Computed values

double perovskite NbYbSr2O6 by r²SCAN => size of the spin moment per ytterbium atom with spin-orbit interaction included 0.86 μB
triclinic FeCuBr3I (space group P1, no. 1), substitutional Se impurity at the Br site (SeBr) (site 2 of 3), 1 in 12 by r²SCAN (remark: doubtful) => total spin magnetic moment of the cell 1 μB
omega-Zr (space group P6/mmm) by SCAN+rVV10 => N(E) within ~0.2 eV of E_F 0.923 states/eV per atom, avg. Fermi velocity v_F 3.425 10⁵ m/s
rhombohedral LuRbPo2 (space group R-3m, no. 166) by r²SCAN+rVV10 shifted to the HSE06 gap => real part of the refractive index at 589 nm with the electric field perpendicular to c 3.35, index of refraction along c at a wavelength of 589 nm 2.87
tin monoxide/W0.5Mo0.5Te2 van der Waals heterostructure by r²SCAN+rVV10 with HSE06 band edges (remark: this method failed a lab check: barrier for holes) => VBO (W0.5Mo0.5Te2 relative to SnO) 1.21 eV
cubic AuSbSn (space group F-43m, no. 216) by LDA => calculated band gap 0.00 eV
cubic PdLi2Ge (space group F-43m, no. 216) by r²SCAN+rVV10 => elongation of the Wulff shape 1, Wulff shape flatness 1, surface area fraction of the dominant form on the equilibrium crystal shape 72 %, average surface energy of the equilibrium crystal shape 0.977 J/m², 5 nm particle formation energy -0.430 eV/atom, Wulff crystal sphericity 0.92
rhombohedral Ni2Nd2S (01-18) (space group R-3m, no. 166) by r²SCAN => work function 3.27 eV
tetragonal SrK2SiO4 (space group I-42m, no. 121) by B3LYP => calculated band gap 5.02 eV
SrAg2InGe (space group Imm2), (103) surface, ending in half a plane of In over Ge and, on the other side, ending in half a plane of In over 2 Ag by r²SCAN => surface energy γ̄ (mean of top and bottom surfaces) 0.80 J/m², mean tensile surface stress averaged over in-plane directions 0.6 N/m
orthorhombic ordered Ga0.8Al0.2Sb (space group Imm2, no. 44), +4.5% shear strain between [001] and [010] by r²SCAN => ΔE vs. the undeformed cell 7.861 meV per atom, shear stress τ 1.930 GPa
Ag3PuBr7 (space group Cm) by r²SCAN+U => 4d orbital population per Ag atom (occupied states) 9.9, DOS-weighted average of E − E_VBM over occupied Ag 4d states -2.38 eV, 6d orbital population per Pu atom (occupied states) 2.3, 5f orbital population per Pu atom (occupied states) 5.0, DOS-weighted average of E − E_VBM over occupied Pu 5f states -2.32 eV, 4p orbital population per Br atom (occupied states) 5.3
rhombohedral HfSc2YS6 (space group R3, no. 146) by r²SCAN => Y-site V_zz 0.58 ×10²¹ V/m², Y quadrupolar asymmetry parameter η_Q 0.00, Hf-site V_zz -5.13 ×10²¹ V/m², Hf quadrupolar asymmetry parameter η_Q 0.00, magnitude of e²qQ/h at the Hf site 418 MHz, maximum hafnium nuclear quadrupole resonance (NQR) frequency 89.6 MHz
tetragonal FeMnNbHf (space group P4mm, no. 99) by r²SCAN => N_5d(E_F) of Hf in states/(eV·Hf atom) 0.18, N_4d(E_F) of Nb in states/(eV·Nb atom) 0.19, N_3d(E_F) of Mn in states/(eV·Mn atom) 0.21, N_3d(E_F) of Fe in states/(eV·Fe atom) 0.27
BaMgBiSb (space group I4/mmm) by r²SCAN+rVV10 => density of states at the Fermi level 0.18 per eV per atom
SrEuAu2Sb2 (space group P-3m1) by r²SCAN+rVV10 => Fermi-level density of states g(E_F) in the presence of SOC 0.14 per eV per atom
hexagonal perovskite Ta4Ba5O15 by r²SCAN => ε(0) 38.9 [measured: static permittivity = 28 (powder, microwave resonator)]
tetragonal SnSr2O4 (space group P42/ncm, no. 138), substitutional Ba impurity at the Sr site (BaSr), 1 in 8 by HSE06 => energy of substitution 0.26 eV
monoclinic Ti6C5O (space group C2/m, no. 12) by r²SCAN => density of states at the Fermi level 0.26 per eV per atom
cubic SnAg2Ca (space group Fm-3m, no. 225) by r²SCAN => optical absorption per unit volume of a small spherical particle in water between 400 and 700 nm 16 μm²/μm³, optical absorption per unit volume of a small spherical particle in water between 700 and 1350 nm 5.3 μm²/μm³
Y3IrAg2 (space group P-3m1) by PBEsol => atomic volume 21.5 Å³/atom
rhombohedral GaGeSe (space group R-3m, no. 166) by r²SCAN+SOC => band gap E_g including spin-orbit coupling (r2SCAN) 0.63 eV
Ba4BiAsO (space group Cmcm) by r²SCAN+SOC => band gap E_g including spin-orbit coupling (r2SCAN) 0.57 eV
triclinic Ni3P4O14 (space group P-1, no. 2) by r²SCAN+U+rVV10 => total magnetic moment per atom 0.00 μB/atom
rhombohedral Al4GaAg2 (11-20) (space group R-3m, no. 166), 4.5 Å film by LDA => calculated band gap 0.00 eV
monoclinic Sr3B2S6 (space group C2/m, no. 12) by r²SCAN => hull distance 85 meV per atom, E_coh 4.76 eV/atom, density 3.00 g/cm3
MnFe2Ir (space group P4/mmm) by r²SCAN+SOC => μ_orb of Mn (spins ∥ c) 0.051 μB, μ_orb of Fe (spins ∥ c) 0.065 μB, orbital moment per Mn atom (M ∥ a) 0.030 μB, orbital moment per Fe atom (M ∥ a) 0.074 μB
hexagonal AlGaIr2Ti2 (space group P-6m2, no. 187) by r²SCAN => slope of ln(magnetic moment) vs. ln(volume) 2.70, bulk modulus B 185 GPa
orthorhombic NO3Br (space group P212121, no. 19) by r²SCAN+rVV10 and r²SCAN => Fröhlich polaron constant α of conduction electrons 3.30, polaronic binding energy of a conduction electron 133 meV, hole–LO-phonon Fröhlich coupling α_h 4.64, E_b (hole polaron) 204 meV, mean longitudinal optical phonon energy 42 meV
tetragonal Rh2KAs2 (space group I4/mmm, no. 139) by r²SCAN => TCR at 300 K 0.36 % per K, electrical resistivity at 77 K 3.9 μΩ-cm, electrical resistivity ρ at 300 K of a 8 nm wire oriented along the most favourable of the three axes 33 μΩ-cm, electronic mean free path λ at T = 300 K weighted by contribution to the current 11 nm, transport relaxation time τ_tr (Drude model, 300 K) 18 fs, electronic thermal conductivity from the Wiedemann–Franz law at 300 K 31 W/(m K)
tetragonal Ga2CuAsS2 (space group I-4m2, no. 119), hole carriers by r²SCAN+SOC (remark: The undoped crystal's own electrons and holes change the coefficient by 10 μV/K or more up to 10¹⁹ per cm³ at 600 K and up to 10¹⁹ at 900 K, and the second set's often at heavier doping and lower temperature too. Those values, of which some even have their sign reversed, hang on the gap, and on giving electrons and holes the same relaxation time. r2SCAN usually makes a gap too narrow. HSE06 gives these bands a gap of 1.14 eV) => peak thermoelectric power factor per relaxation time at 300 K 13 ×10¹⁰ W/(m K² s), peak thermoelectric power factor per relaxation time at 600 K 36 ×10¹⁰ W/(m K² s), peak thermoelectric power factor per relaxation time at 900 K 56 ×10¹⁰ W/(m K² s)
orthorhombic AgVO3·H2O (space group Pnma, no. 62), substitutional Cl impurity at the O site (Cl_O), site 4c at 0.2 0.25 0.23, in the growth that favours it most by r²SCAN+rVV10 with HSE06 band edges (remark: further charges may be stable) => formation energy with the Fermi level at midgap 1.05 eV